Compound	Space group	Case	experiment	Method	Remark	Result
Ba1 O3 Ta1	#221	-	-	r2SCAN, harmonic	-	ratio of the lowest phonon gap's upper edge to its lower (1 if there is no gap) by r2SCAN 1.18; zero-point energy by r2SCAN 56.9 meV per atom; vibrational entropy at 298 K by r2SCAN 113.5 J/(mol K)
Al1 N2 Ta2 Ti1	#129	-	-	PBEsol+DMFT	-	electronic heat capacity coefficient γ 9.192 mJ/(mol K²)
Ge13 Rh4 Tb3	#223	-	-	DFT-r2SCAN	-	energy above hull 75 meV/atom; states at Fermi level 0.27 per eV per atom; unenhanced Sommerfeld coefficient 12.8 mJ/(mol K²); density 8.44 g/cm³
Ba2GeTe5	Pnma	-	Ba2GeTe5 (orthorhombic): density 5.863 g/cm³ (single crystal, X-ray density)	r2SCAN+rVV10	-	energy above hull 0.0 meV/atom; cohesive energy 3.75 eV/atom; states at Fermi level 0.13 per eV per atom; unenhanced Sommerfeld coefficient 2.48 mJ/(mol K²); density 5.77 g/cm³; formation energy with spin-orbit coupling -1.119 eV/atom
C1 La3 Te2	#15	-	-	r2SCAN+rVV10	-	energy above hull 90 meV/atom; cohesive energy 5.49 eV/atom; states at Fermi level 0.43 per eV per atom; unenhanced Sommerfeld coefficient 6.12 mJ/(mol K²); density 6.38 g/cm³; formation energy with spin-orbit coupling -1.251 eV/atom
NaGaCr2O4	R3m	-	-	PET-OMat, harmonic, at constant volume, on a structure that the potential relaxed and DFT didn't	-	harmonic heat capacity at 298 K by a learned potential 155.2 J/(mol K)
Mo1 O3 Y1	#62	-	-	harmonic phonons (r2SCAN+U, with PBEsol+U's Born charges)	-	ratio of the lowest phonon gap's upper edge to its lower (1 if there is no gap) by r2SCAN+U 1.06; zero-point energy by r2SCAN+U 61.3 meV per atom; vibrational entropy at 298 K by r2SCAN+U 103.5 J/(mol K); harmonic heat capacity at 298 K by r2SCAN+U 98.5 J/(mol K)
Cd1 Li2 S4 Si1	#31	-	-	DFT-r2SCAN	-	vibrational entropy (50 K) 22.4 J/(mol K); vibrational entropy (100 K) 63.2 J/(mol K); vibrational entropy (200 K) 141.6 J/(mol K); vibrational entropy (298 K) 204.8 J/(mol K); vibrational entropy (600 K) 332.0 J/(mol K); vibrational entropy (1000 K) 431.2 J/(mol K)
Co1 Ga1 Ni2	#123	-2% uniaxial strain along [001]	-	PBEsol+DMFT	-	electronic heat capacity coefficient γ 72.60 mJ/(mol K²)
Ga1 Ni2 Zn1	#123	-	-	DFT-r2SCAN	-	energy above hull 11 meV/atom; cohesive energy 3.73 eV/atom; states at Fermi level 0.65 per eV per atom; unenhanced Sommerfeld coefficient 6.16 mJ/(mol K²); density 8.92 g/cm³
Ag2 Ge1 Hg1 Se3 Te1	#8	-	-	r2SCAN+rVV10, harmonic, at constant volume	-	harmonic heat capacity at 298 K by r2SCAN 192.8 J/(mol K)
Co1 Ge1 N1 O1	#123	-	-	DFT-r2SCAN	-	energy above hull 530 meV/atom; cohesive energy 4.26 eV/atom; states at Fermi level 0.21 per eV per atom; unenhanced Sommerfeld coefficient 1.96 mJ/(mol K²); density 6.83 g/cm³
Hf5 In4 Rh2	#55	-	-	DFT-r2SCAN	-	energy above hull 0.0 meV/atom; cohesive energy 5.31 eV/atom; states at Fermi level 0.24 per eV per atom; unenhanced Sommerfeld coefficient 6.2 mJ/(mol K²); density 11.72 g/cm³; formation energy with spin-orbit coupling -0.558 eV/atom
Mg3Rh8B6	Fmmm	-	-	DFT-r2SCAN	-	energy above hull 39 meV/atom; cohesive energy 5.54 eV/atom; states at Fermi level 0.21 per eV per atom; unenhanced Sommerfeld coefficient 8.3 mJ/(mol K²); density 7.45 g/cm³
Al6 Co1 Pt1	#160	-	-	PBEsol+DMFT	-	electronic heat capacity coefficient γ 17.104 mJ/(mol K²)
Nb2 Sn1 Ti1	#131	-	-	DFT-r2SCAN	-	energy above hull 44 meV/atom; cohesive energy 5.45 eV/atom; states at Fermi level 1.15 per eV per atom; unenhanced Sommerfeld coefficient 10.88 mJ/(mol K²); density 7.92 g/cm³; formation energy with spin-orbit coupling -0.248 eV/atom
Au3 Bi1 Si1	#74	-	-	DFT-r2SCAN	-	energy above hull 43 meV/atom; cohesive energy 3.41 eV/atom; states at Fermi level 0.27 per eV per atom; unenhanced Sommerfeld coefficient 3.25 mJ/(mol K²); density 13.08 g/cm³; formation energy with spin-orbit coupling 0.035 eV/atom
Mg1 Mn2 Ni9	#123	-	-	DFT-r2SCAN	-	energy above hull 38 meV/atom; cohesive energy 4.31 eV/atom; states at Fermi level 0.54 per eV per atom; unenhanced Sommerfeld coefficient 15.4 mJ/(mol K²); density 8.09 g/cm³
Ag1 Ru8	#139	-	-	PBEsol+DMFT	-	electronic heat capacity coefficient γ 68.247 mJ/(mol K²)
RhAuIn4	P4/mmm	(101) surface, 3.7 Å film	-	PBEsol+DMFT	-	electronic heat capacity coefficient γ 10.716 mJ/(mol K²)
Tl2CdGeTe4	I-42m	-	-	r2SCAN+rVV10	-	vibrational entropy (50 K) 112.8 J/(mol K); vibrational entropy (100 K) 216.8 J/(mol K); vibrational entropy (200 K) 342.4 J/(mol K); vibrational entropy (298 K) 419.2 J/(mol K); vibrational entropy (600 K) 557.6 J/(mol K); vibrational entropy (1000 K) 659.2 J/(mol K)
Cu1 Ga2 La1 Si1	#44	-	-	DFT-r2SCAN	-	energy above hull 51 meV/atom; cohesive energy 4.18 eV/atom; states at Fermi level 0.25 per eV per atom; unenhanced Sommerfeld coefficient 2.90 mJ/(mol K²); density 6.63 g/cm³
CsCl-type ruthenium monosilicide (RuSi)	-	-	-	PBEsol+DMFT	-	electronic heat capacity coefficient γ 0.518 mJ/(mol K²)
amorphous Al69Zr16Ti10Hf5 oxide	-	-	-	r2SCAN+rVV10	a learned potential made the glass	vibrational entropy at 300 K 1.77 k_B per atom; zero-point energy 84.2 meV/atom
CuGe4Te5	I4/mmm	-	-	r2SCAN+rVV10	-	energy above hull 93 meV/atom; cohesive energy 3.28 eV/atom; states at Fermi level 0.34 per eV per atom; unenhanced Sommerfeld coefficient 8.1 mJ/(mol K²); density 6.67 g/cm³; formation energy with spin-orbit coupling 0.017 eV/atom
Li1 N4 Re1 Sr2	#11	-	-	DFT-r2SCAN	-	vibrational entropy (50 K) 15.2 J/(mol K); vibrational entropy (100 K) 52.0 J/(mol K); vibrational entropy (200 K) 121.6 J/(mol K); vibrational entropy (298 K) 177.6 J/(mol K); vibrational entropy (600 K) 296.8 J/(mol K); vibrational entropy (1000 K) 393.6 J/(mol K)
Ti1 V4 W3	#123	-	-	DFT-r2SCAN	-	energy above hull 29 meV/atom; cohesive energy 5.95 eV/atom; states at Fermi level 1.00 per eV per atom; unenhanced Sommerfeld coefficient 18.80 mJ/(mol K²); density 11.41 g/cm³; formation energy with spin-orbit coupling -0.029 eV/atom
Cd1 Hf2	#139	-	-	DFT-r2SCAN	-	energy above hull 0.0 meV/atom; cohesive energy 4.69 eV/atom; states at Fermi level 0.54 per eV per atom; unenhanced Sommerfeld coefficient 3.84 mJ/(mol K²); density 12.03 g/cm³; formation energy with spin-orbit coupling -0.091 eV/atom
As2 Co3 Fe1 La2 N2	#8	-	-	PBEsol+DMFT	-	electronic heat capacity coefficient γ 55.18 mJ/(mol K²)
Al3 Cu1 Li1 Ni1 Zr3	#190	-	-	PBEsol+DMFT	-	electronic heat capacity coefficient γ 11.151 mJ/(mol K²)
Be3 Cl1 Li4 O12 P3	#218	-	-	DFT-r2SCAN	-	vibrational entropy (50 K) 12 J/(mol K); vibrational entropy (100 K) 55 J/(mol K); vibrational entropy (200 K) 177 J/(mol K); vibrational entropy (298 K) 297 J/(mol K); vibrational entropy (600 K) 593 J/(mol K); vibrational entropy (1000 K) 858 J/(mol K)
B20 PtAl	-	-	Sommerfeld coefficient 0.86 mJ/(mol K²) (roughly, at low temperatures, from the heat capacity, on a single crystal)	PBEsol + SOC	-	electron phonon coupling lambda 0.17; three lowest branches share of lambda 23 %; superconducting temperature 0.00 K; superconducting temperature anisotropic 0.00 K; Sommerfeld coefficient with phonon enhancement 0.94 mJ/(K² mol of formula units); states of both spins at Fermi level 0.17 per eV per atom